r2SCAN gives tetragonal CaAu5Zn intermetallic (I-4m2) a heat of formation of -0.5 eV atom⁻¹.
r2SCAN predicts that orthorhombic Ta5NbN10 (tantalum niobium nitride) (Amm2) has a heat of formation of -1.2 eV atom⁻¹.
r2SCAN gives trigonal Al2 B6 N5 P3 (P3m1) a heat of formation of -0.6 eV atom⁻¹.
PBEsol predicts that tetragonal Nb5Ga3 intermetallic (I4/mcm) has a heat of formation of -0.4 eV atom⁻¹. Experimentally, Nb5Ga3 (I4/mcm) has a formation enthalpy of -212 kJ/mol (powder, high-temperature direct synthesis calorimetry).
r2SCAN+rVV10 predicts that orthorhombic As1 Cs1 In2 Sb1 (Pmmn) has a heat of formation of -0.4 eV atom⁻¹.
r2SCAN predicts that trigonal Cd1 Co1 F2 Ge8 O40 Si3 Tb11 (P-3m1) has a heat of formation of -2.9 eV atom⁻¹.
r2SCAN gives tetragonal TiNi4IrAl2 intermetallic (I4/mmm) a heat of formation of -0.6 eV atom⁻¹.
r2SCAN gives tetragonal Nd2BiO2 (neodymium bismuth oxide) (I4/mmm) (remark: doubtful: the cell isn't fully relaxed) a heat of formation of -2.7 eV atom⁻¹.
r2SCAN+rVV10 predicts that trigonal TlLaBr (thallium lanthanum bromide) (P-3m1) has a heat of formation of -1.3 eV atom⁻¹.
PBEsol gives trigonal Ba2CaSb2 (barium calcium antimonide) (P-3m1) a heat of formation of -1.0 eV atom⁻¹.
r2SCAN predicts that trigonal CaZn2P2 (calcium zinc phosphide) (P-3m1) has a heat of formation of -0.8 eV atom⁻¹.
LDA predicts that HfZn2 (P6/mmm) has a heat of formation of -0.3 eV atom⁻¹.
r2SCAN gives orthorhombic Pd5Pb2Ge (palladium lead germanide) (Pbam) a heat of formation of -0.3 eV atom⁻¹.
HSE06 gives rhombohedral BaBi2Sc2S7 (barium bismuth scandium sulfide) (R32) a heat of formation of -1.2 eV atom⁻¹.
r2SCAN gives rhombohedral Ba1 Se2 Sr3 Te2 (R-3m) a heat of formation of -2.2 eV atom⁻¹.
r2SCAN+rVV10 gives tetragonal Ni5 Sb1 Se2 (I4/mmm) a heat of formation of -0.3 eV atom⁻¹.
PBEsol predicts that BaCaScTiO6 (F-43m) has a heat of formation of -3.0 eV atom⁻¹.
SevenNet-0 (machine-learned potential) predicts that LaO (I-43m) has a heat of formation of -2.8 eV atom⁻¹.
r2SCAN predicts that cubic AcH2 (actinium hydride) (Fm-3m) has a heat of formation of -0.7 eV atom⁻¹.
r2SCAN gives Ti3Fe2Ru (P4/mmm) a heat of formation of -0.4 eV atom⁻¹.
LDA predicts that V3Mo4 (I4/mmm) (remark: doubtful: it includes the strain energy of another functional's geometry) has a heat of formation of -0.1 eV atom⁻¹.
r2SCAN gives spinel MnCr2S4 (Fd-3m) a heat of formation of -1.1 eV atom⁻¹.
r2SCAN+U predicts that a substitutionally disordered alloy of Ni0.75Mn0.25MoO4 (P2/c) has a heat of formation of -1.8 eV atom⁻¹.
r2SCAN+rVV10 gives monoclinic F3 N2 Pd2 (C2/m) a heat of formation of -0.8 eV atom⁻¹.